Calculations on Sr₅InGa₅ (space group P-6m2) with r2SCAN yield a DOS within ~0.4 eV of E_F of 0.516 states/eV per atom.
With r2SCAN, we obtain for YTiInAl (space group P4mm) (remark: not the ground state) a net magnetization of 0.26 μ_B/atom.
With vdW-DF3-opt2, we obtain for HfNbNi (space group Ima2) a DOS within ~0.2 eV of E_F of 1.002 states/eV per atom.
Calculations on HfPdNi2Ge2 (space group P4mm) with PET-OMat-S (machine-learned potential) yield a frequency of the lowest Γ-point optical mode (negative values denote imaginary frequencies) of 69.99 cm^-1.
With r2SCAN, we obtain for RhPdCuZn (space group F-43m) a density of states at the Fermi energy of 0.86 per eV per atom.
With r2SCAN+U, we obtain for the random-alloy phase of Ca₀.₅La₀.₅VO₃ (space group Pnma) an average magnitude of the local V spin moment (atomic spheres) of 1.12 Bohr magnetons.
Calculations on the face-centered cubic Pt (111)/rhombohedral MgTiO₃ (0001) interface, lattice match 3 with r2SCAN+rVV10 with HSE06 band edges (remark: this method failed a lab check: a barrier's change between two metals on one substrate) yield an n-type Schottky barrier of 2.78 eV and a p-type Schottky barrier of 2.48 eV.
With r2SCAN+U, we obtain for MnV₂O₅ (space group Cmcm) a m_e* of 4.10 m₀.
With HSE06, we obtain for a random alloy of Sb0.25Bi1.75Se3 (space group Pnma) a calculated electronic band gap of 1.50 eV.
With r2SCAN, we obtain for a RhGe contact to SiGe (110) an areal energy density of the interface of 0.801 J/m2.
Calculations on Cu₇Au₃Ga₄ (space group C2/m) with r2SCAN yield a formation enthalpy of -0.07 eV/atom.
Calculations on YBi₂O₄Br (space group P4/mmm) (absolute temperature 600 K) with r2SCAN yield a cutoff frequency for 50% of the phonon heat transport in 100 nm grains of 69 cm^-1 and a cutoff frequency for 90% of the phonon heat transport in 100 nm grains of 331 cm^-1.
Calculations on a (001) slab of popovite (Cu₅O₂(AsO₄)₂) with r2SCAN yield a surface energy of 0.67 J/m2.
With r2SCAN, we obtain for In₂SnGeP₄ (space group Fmm2) a bulk modulus B_0 of 56 GPa.
With rev-vdW-DF2, we obtain for rhombohedral Sb a volume of 31.3 Å3/atom. Experimentally, it has a volume of 30.21 Å³/atom (299 K, diffraction).
With r2SCAN+rVV10, we obtain for Cs2PbNpS4 (space group P2/m) a number of electrons in occupied 5p states per Cs atom of 6.0, a mean energy of the filled cesium 5p states measured from the valence band edge of -8.68 eV, a number of electrons in occupied 6s states per Pb atom of 1.9, a mean energy of the filled lead 6s states measured from the valence band edge of -6.48 eV, a number of electrons in occupied 6p states per Pb atom of 1.5 and a number of electrons in occupied 6d states per Np atom of 2.2.
Calculations on Al₂AsSb (space group R3m) with r2SCAN yield a formation enthalpy of -0.40 eV/atom.
Calculations on a neutral Si-on-Sn antisite (site 4 of 5) in Si6GeSn5 (space group Cm) (36-atom cell, from the pure elements) with vdW-DF3-opt1 (remark: doubtful: it includes the strain energy of another functional's geometry) yield a ΔE_f of -0.13 eV.
Calculations on CaHf₇O₁₅ (space group P-1) with r2SCAN yield an energy above hull (E_hull) of 64 meV/atom, an E_coh of 7.59 eV/atom, a D_calc of 9.36 g cm⁻³ and a formation energy with SOC of -3.701 eV/atom.
Calculations on V₄NbC₄ (space group I4/m) with r2SCAN (remark: without LO-TO splitting) yield a highest-frequency Γ mode without LO–TO splitting of 708 cm^-1.
Calculations on a neutral missing magnesium atom (V_{Mg}) (next to 12 Co, 1 Mg and 3 Nb) in Mg₃NbCo₈ (space group P3m1) (36-site supercell, all Δμ = 0 relative to the elemental phases) with r2SCAN yield a ΔE_f of 2.14 eV.
Calculations on cubic CsCaBr₃ (+1% [001] uniaxial strain) with PBE0 yield a calculated electronic band gap of 6.37 eV.
With r2SCAN, we obtain for Mg3Nb2O8 (space group Cmce) (at 600 K) a third-order anharmonic force in classically sampled thermal configurations as a percent of the harmonic force of 21, a four-phonon percentage of the total scattering rate of heat-carrying phonons of 6 and a percentage of κ_lat carried by phonon coherences of 18.
Calculations on non-crystalline Bi₂O₃-WO₃-TeO₂ (29.9 mol% Bi₂O₃ and 18.2 mol% TeO₂, balance WO₃) with r2SCAN+rVV10 (remark: a learned potential made the glass) yield a high-frequency dielectric constant of 4.24 and a zero-frequency dielectric constant of 23.0.